* NaSb [P21/c]: r2SCAN+rVV10 bulk modulus B_0 24 GPa
* TlInCl2 [Amm2]: HSE06 calculated energy gap 2.0 eV
* La2SI2 [P-3m1]: PBE net magnetic moment μ 0.0 Bohr magnetons per atom
* ZrTaCu2 [P-6m2]: PBEsol lowest ω_opt(Γ) (< 0 if imaginary) 58.92 cm^-1
* TiC/HfO2/SiO2 structure (t_HfO2 = 2.1 nm, t_SiO2 = 0.5 nm) whose cap plane contains 2 Zr, oxygen plane 3 empty site(s), contact plane 4 empty site(s) and second plane 2 N plus 1 O: drift-diffusion with the PBEsol/HSE06 barrier threshold voltage 0.284 V
* Hf2Ge [I4/mcm], +1.2% (001) biaxial strain: PBEsol total energy per atom referenced to zero strain 5.124 meV per atom, ⟨σ_∥⟩ (tension positive) 3.526 GPa
* Na4Al3Si3O12Cl [P-43n]: r2SCAN+rVV10 net magnetic moment μ 0.0 Bohr magnetons per atom
* LaGeTe [P4/nmm]: PBE calculated energy gap 0.0 eV
* GdIr [Fm-3m]: r2SCAN rigidity modulus 25 GPa, Young's modulus 70 GPa
* TaNbC2 [P-3m1]: MACE-MPA-0 (machine-learned potential) mean atomic volume 12 Å³/atom
* KNaS [Pnma]: r2SCAN+U, at the ground state's structure predicted position of the Eu(II) 5d state below the host CB edge 0.10 eV
* GdPb3 [Pm-3m]: PBE mean atomic volume 30 Å³/atom; vs experiment: volume = 28.13 Å³/atom (diffraction)
* δ-molybdenum mononitride [P63mc], neutral molybdenum-site vacancy (site 1 of 2), 32-atom host supercell, Mo-rich regime: MACE-MPA-0 (machine-learned potential) E_form 1.0 eV
* NaLa2SbO6 [P21/c]: PBE volumetric mass density 6.01 g/cm3, energy above the lowest-energy combination of other phases -4 meV per atom, energy of cohesion 5.65 eV/atom
* Ni3S2 [R32]: PBE mean atomic volume 13 Å³/atom; vs experiment: volume = 13.50 Å³/atom (diffraction)
* Cs2Ni3Sb4 [Cmcm]: r2SCAN volumetric mass density 5.64 g/cm3, energy above the lowest-energy combination of other phases 148 meV per atom, energy of cohesion 3.07 eV/atom, Fermi-level density of states 0.42 per eV per atom
* CaTi3O5 [Cmcm]: r2SCAN volumetric mass density 4.57 g/cm3, energy above the lowest-energy combination of other phases 91 meV per atom, energy of cohesion 6.44 eV/atom, Fermi-level density of states 0.13 per eV per atom
* BaPt2Sb2 [C2/m]: r2SCAN mean atomic volume 24 Å³/atom
* K3NaP2O6F2 [P-3m1]: r2SCAN+rVV10 mean atomic volume 15 Å³/atom; vs experiment: volume = 15.14 Å³/atom (diffraction)
* GaAs incorporating 8% GaSb and 10^16.1 zinc atoms per cm³, grown at 500 °C with anion share 0.2 under a hydrogen pressure of 10^−1 bar and subsequently heat-treated at 400 °C: VASP (PBEsol with hybrid band edges) log10 of the hole concentration in cm⁻³ 16.10, acceptor ionization energy 0.0214 eV, supersaturation of the dopant -0.789 eV
* AlCrF5 [C2/m]: r2SCAN+U volumetric mass density 3.13 g/cm3
* chalcopyrite-type CuPN2: diffusion Monte Carlo on cohesion (with LDA's fixed nodes) diffusion Monte Carlo cohesive energy 4.29 eV/atom
* MoMnP [P-62m]: r2SCAN volumetric mass density 7.88 g/cm3, energy above the lowest-energy combination of other phases 21 meV per atom, energy of cohesion 4.57 eV/atom, Fermi-level density of states 0.45 per eV per atom
* Bi2TeO4Br2 [I4/mmm]: r2SCAN high-frequency dielectric constant 6.64
* Ti2RuCu [P4/mmm]: LDA mean atomic volume 14 Å³/atom
* Mn2FeGaC [C2/m]: r2SCAN mean atomic volume 12 Å³/atom
* Au4P2S6 [C2/m]: HSE06 calculated smallest valence-to-conduction band separation at the same k-point 2.15 eV
* NaSnAs [P63mc]: r2SCAN+rVV10 mean atomic volume 28 Å³/atom
* Rb3Mn2F9 [C2]: r2SCAN+U+rVV10 calculated smallest valence-to-conduction band separation at the same k-point 1.16 eV
* CsCl-type ZrCu: r2SCAN net magnetic moment μ 0.4 Bohr magnetons per atom
* Sr3Al2P4 [C2/c]: r2SCAN mean atomic volume 25 Å³/atom
* LiCaAs [Pnma]: r2SCAN+rVV10 volumetric mass density 3.34 g/cm3, energy above the lowest-energy combination of other phases -85 meV per atom, energy of cohesion 3.54 eV/atom